Computed values

* MoPbO4 (P213): GAM V/N 18 Å³ per atom [experiment: MoPbO4 (I41/a): volume 14.90 Å³/atom (diffraction)]
* Ag2SiTe3 (P2_1/c, no. 14): r2SCAN+rVV10 V/N 29 Å³ per atom